TiFeCoAl (F-43m) by r2SCAN meta-GGA => volume per atom 11.9 Å3/atom
orthorhombic ZnBe<sub>4</sub>S<sub>5</sub> (Cmc2<sub>1</sub>), temperature: 300, bands: hse06, carriers: holes, doping: 19 by strained cells' stresses (r²SCAN) => longitudinal (P-wave) modulus fed into AMSET 172 GPa
monoclinic AuPTe (P2<sub>1</sub>) by HSE06 hybrid DFT => calculated E<sub>g</sub> (direct) 1.19 eV
monoclinic Ag<sub>2</sub>PdTiO<sub>6</sub> (C2/m) by rev-vdW-DF2 => volume per atom 13.5 Å3/atom
zinc-blende GaP (F-43m) by DFT (PBEsol) => volume per atom 20.1 Å3/atom; vs expt.: volume = 20.24 Å³/atom (diffraction)
NbO2(OCN) (Cm) by rev-vdW-DF2 => calculated E<sub>g</sub> (direct) 3.04 eV
tetragonal Tl<sub>2</sub>HgGeSe<sub>4</sub> (I-42m) by r²SCAN+rVV10 => lowest optical phonon frequency 27 cm⁻¹, maximum phonon frequency ω<sub>max</sub> at Γ (with NAC) 281 cm⁻¹, ν(Tl) for oscillation in unison with its own images 46 cm⁻¹
rock-salt LaP (Fm-3m), external pressure of 8 GPa by DFT (PBEsol) (remark: doubtful) => mean density of states in a window of roughly ±0.2 eV centred on E<sub>F</sub> 0.140 states/eV per atom
rock-salt BaSe (Fm-3m) by DFT (PBEsol) => volume per atom 35.3 Å3/atom; vs expt.: volume = 35.94 Å³/atom (diffraction)
LuHfTaO6 (Pc) by HSE06 hybrid DFT => calculated VBM–CBM gap 5.51 eV
cubic MnCoSb (P-43m) by r2SCAN meta-GGA => calculated density 7.75 g cm⁻³, energy above the lowest-energy combination of other phases 33 meV/atom, E<sub>coh</sub> 3.66 eV atom⁻¹, electronic density of states at the Fermi level N(E<sub>F</sub>) 0.44 per eV per atom
2H-Si, under uniaxial strain of +1.6% in the [11-20] direction by GFN1-xTB (tight binding) => strain-induced change in total energy 2.181 meV/atom, applied uniaxial stress (σ > 0 for tension) 1.967 GPa
tetragonal KNi<sub>4</sub>S<sub>4</sub> (I4/m), double counting: fixed, kelvin: 600 by PBEsol+DMFT at 600 K with a fixed double counting, paramagnetic => paramagnetic DMFT band gap 0.0 eV, mass renormalisation factor within DMFT 1.5, electronic specific heat coefficient γ per formula unit from dynamical mean-field theory 26.1 mJ/(mol K²), largest long-lived local moment along one axis in paramagnetic DMFT 0.2 μB, maximum instantaneous local moment along a single axis (DMFT) 1.09 μB
layered alpha-LiAlO<sub>2</sub>, +1.6% equibiaxial strain in (11-20) by DFT (PBEsol) => electron effective mass 0.50 m₀
trigonal GaAl<sub>2</sub>NP<sub>2</sub> (P3m1), -1.5% equibiaxial strain in (0001) by DFT (PBEsol) => volume per atom 16.5 Å3/atom
B2 LuMg (Pm-3m) by DFT (PBEsol) => volume per atom 24.9 Å3/atom; vs expt.: volume = 25.33 Å³/atom (diffraction)